First-principles data

Formula & Symmetry & Case & experimental value & Functional & Result \\
\hline
VCoAl & Cmcm & - & - & r2SCAN meta-GGA & interband ε2 (0.5 eV) 55; interband ε2 (0.75 eV) 47; interband ε2 (1 eV) 37; interband ε2 (1.25 eV) 39; interband ε2 (1.5 eV) 34; interband ε2 (2 eV) 22 \\
rubidium orthophosphate (Rb$_{3}$PO$_{4}$) & Pnma & - & - & r2SCAN meta-GGA & shear modulus 17 GPa; Young's modulus 45 GPa \\
NaBaB$_{5}$O$_{9}$ & P2$_{1}$/c & - & - & r2SCAN meta-GGA & elastic constant (C44) 14.7 GPa; elastic constant (C55) 24.3 GPa; elastic constant (C66) 34.4 GPa; elastic constant (C15) 23.7 GPa; elastic constant (C25) 4.3 GPa; elastic constant (C35) -1.3 GPa \\
trirutile zinc antimonate & - & - & volume 11.19 Å³/atom (diffraction) & LAK & volume 11.6 Å³/atom \\
MgSn(BO$_{3}$)$_{2}$ & R$\bar{3}$ & O-site N & - & r²SCAN with HSE06 band edges & unpaired electrons (charge +3) 0.00; unpaired electrons (charge +2) 1; unpaired electrons (charge +1) 0.00; unpaired electrons (charge 0) 1; unpaired electrons (charge -1) 0.00 \\
Ni2Si & P4/nmm & (100) surface, 8.5 Å film & Ni2Si (Pnma): work function 4.94 eV & HSE03 & work function 4.80 eV \\
CdNbIr$_{2}$ & P4/mmm & - & - & r²SCAN+rVV10 & energy of formation -0.30 eV/atom \\
MnPt2Sn4 & R-3m & 119Sn Mössbauer spectrum & - & r2SCAN meta-GGA & mean isomer shift against CaSnO3 or SnO2 1.91 mm/s \\